First-principles data

Within r2SCAN+rVV10, Ba3CaSe4 (P4/mmm) is found to have an elastic shear modulus of 25.0 GPa, a Young's modulus (Y) of 62.8 GPa, a Poisson ratio of 0.25, a mass per unit volume of 4.71 g/cm³, a hydrostatic bulk modulus of 42.5 GPa and a universal anisotropy factor AU of 1.0.

Within HSE06, Ga3AlPAs3 (P3m1) (+2% isotropic strain within the (0001) plane) (remark: without LO-TO splitting) is found to have an ω_max(Γ) of 378 cm⁻¹.

Within r2SCAN+U shifted to the HSE06 gap, Ba2Ni(BO3)2 (C2/m) is found to have a direct absorption edge (α = 1 μm⁻¹) of 5.44 eV, a computed energy difference ΔE (absorption onset minus band gap) of 0.26 eV, a direct absorption edge (α = 10 μm⁻¹) of 5.89 eV, an α at 589 nm (direct transitions only) of 0.00 per μm and an ideal solar conversion efficiency of a 0.5 micron thick PV cell without phonon-assisted absorption of 0.0 %.

the (011) Sr2P2O7 surface (Pnma) (top layer Sr, then O) was studied in r2SCAN, where its surface energy per unit area equals 0.60 J/m^2.

Within r2SCAN, amorphous Ni65Ta30B5 (remark: a learned potential made the glass; some cells are partly ordered) is found to have a dens. of 12.3 g/cm³.

Within r2SCAN, CdAgCu (I4mm) is found to have a phonon-limited in-plane resistivity ρab at 300 K of 4.269 μΩ-cm, a c-axis resistivity due to electron-phonon scattering at 300 K of 5.431 μΩ-cm, an electron-phonon coupling parameter of 0.305 and an average distance an electron travels between collisions at 300 K of 18.92 nm.

Within vdW-DF3-opt2, Li(H2SeO3)(HSeO3) (Pc) is found to have an atomic volume of 10.6 Å³/atom. Experimentally, Li(H2SeO3)(HSeO3) (Pc) has a volume of 10.82 Å³/atom (diffraction).

Cu7Al6 (R-3m) was studied in r2SCAN+D3(BJ), where its DOS near EF (about ±0.4 eV) equals 0.267 states/eV per atom.